DFT results

r2SCAN run on CsCl-type TmCd [Pm-3m] finished: unscreened Drude ħω_p = 4.79 eV, first (lowest) plasmon energy = 12.64 eV, Q_LSP (−ε′/ε″) at 633 nm = 0.05, fraction of incident sunlight absorbed by an opaque specimen = 46 %, visible light transmittance of a 10 nm film = 29 %, mean imaginary part of the interband dielectric function from 800 to 2500 nm = 13
HSE06 run on Y3RuO6 [R-3] finished: calculated energy band gap = 2.2 eV
r2SCAN+rVV10 run on P63mc ZnO(11-20) on Cmcm Ta3N5(110) finished: work of separation W_sep = 1.61 J/m2, closest atomic contact across the interface = 1.97 angstrom, dipole potential step across the interface = 0.19 eV
PET-OMat-S (machine-learned potential) run on NbV4Co5 [P4/mmm] finished: compression modulus = 205 GPa
r2SCAN run on Ni9Ga2Sb [P4/mmm] finished: maximum spin moment within an atomic sphere = 0.36 μB
HSE06 run on K3AgCo2Br8 [P-3m1] finished: magnitude of the largest Co magnetic moment within atomic spheres = 2.58 μB
HSE06+D3 run on beta-CdP2 [P43212] finished: calculated energy band gap = 2.1 eV; vs lab value: band gap = 2.06 eV (single crystal, 300 K)
r2SCAN+U run on CoMn2Ti3(PO4)6 [P1] finished: fully spin-polarised energy range at the top of the valence band = 0.66 eV, opposite-spin CBM relative to the overall CBM = 0.00 eV
r2SCAN+SOC run on SrNb2O3(PO4)2 [R-3m], holes finished: (PF/τ)_max (300 K) = 22 ×10¹⁰ W/(m K² s), (PF/τ)_max (600 K) = 21 ×10¹⁰ W/(m K² s), (PF/τ)_max (900 K) = 21 ×10¹⁰ W/(m K² s)
r2SCAN shifted to the HSE06 gap run on Ca2AgGaF8 [Cmmm] finished: refractive index for 589 nm light polarised parallel to the a-axis = 1.47, refractive index n along [010] at λ = 589 nm = 1.48, RI at 589 nm (along c) = 1.49
r2SCAN run on ScHf2ZnN [P4/mmm] finished: color coordinate L* = 75, a* = 2, b* (CIELAB color) = -7, CIE 1976 a,b chroma = 7
MACE-MPA-0 (machine-learned potential) run on WMo2Cr [F-43m], (001)-plane biaxial strain: -2.25%, cell clamped out of plane finished: lowest zone-centre optic mode frequency (negative when imaginary) = 201.4 cm⁻¹